DFT results

TiTcS2Br2 (P-1)
functional: HSE
calculated smallest direct band-gap energy E$_g$,dir: 1.49 eV

cubic Ba$_2$ZrSnO$_6$ (Fm-3m)
functional: HSE
calculated smallest direct band-gap energy E$_g$,dir: 5.99 eV
calculated E$_g$ (with SOC): 5.94 eV
theoretical density: 6.72 g cm⁻³
energy relative to the most stable decomposition products: -11 meV atom⁻¹
lab value: BaZr0.5Sn0.5O3 (alloy, Pm-3m): band gap = 4.2 eV (UV-vis diffuse reflectance at room temperature)

Ca3Cu2Al2As4 (R-3m)
functional: r²SCAN+rVV10
calculated smallest direct band-gap energy E$_g$,dir: 0.78 eV

hexagonal NaGeCl$_3$ (P6$_3$)
functional: HSEsol
calculated smallest direct band-gap energy E$_g$,dir: 4.78 eV
theoretical density: 2.43 g cm⁻³
energy relative to the most stable decomposition products: 42 meV atom⁻¹